r²SCAN predicts that tetragonal Cl2F4NaSb (No. 84) has a mean atomic volume of 20.0 Å³ per atom.
r²SCAN gives rhombohedral Sc2SrZn9 (No. 166) a mean atomic volume of 17.3 Å³ per atom.
PET-OMAD-S (machine-learned potential) predicts that trigonal Cd2Se3Zn (No. 156) (uniaxial [0001] strain of -2%) has a mean atomic volume of 26.0 Å³ per atom.
When Ir (Fm-3m) is measured, the volume is 14.15 Å³/atom (diffraction). revPBE gives fcc Ir a mean atomic volume of 14.6 Å³ per atom.
r²SCAN gives rhombohedral Mn3Nb2Si (No. 166) a mean atomic volume of 13.6 Å³ per atom.
r²SCAN gives cubic O6Ra2RuYb (No. 225) a mean atomic volume of 14.7 Å³ per atom.
r²SCAN predicts that monoclinic Ag4Au3In2 (No. 12) has a mean atomic volume of 18.2 Å³ per atom.
Experiment gives HoO4V (I41/amd) a volume of 13.30 Å³/atom (diffraction). HSEsol gives zircon-type HoO4V a mean atomic volume of 12.8 Å³ per atom.
mBEEF gives trigonal Co2P2Zr (No. 164) (under an applied pressure of 1.5 GPa) a mean atomic volume of 13.6 Å³ per atom.
Experimentally, LaTe2 (P4/nmm) has a volume of 31.74 Å³/atom (diffraction). r²SCAN predicts that monoclinic LaTe2 (No. 14) has a mean atomic volume of 32.6 Å³ per atom.
r²SCAN predicts that ScAl3N4 (Cm) has a mean atomic volume of 11.3 Å³ per atom.
r2SCAN+SOC predicts that tetragonal Cu2LaY (No. 123) has a mean atomic volume of 22.4 Å³ per atom.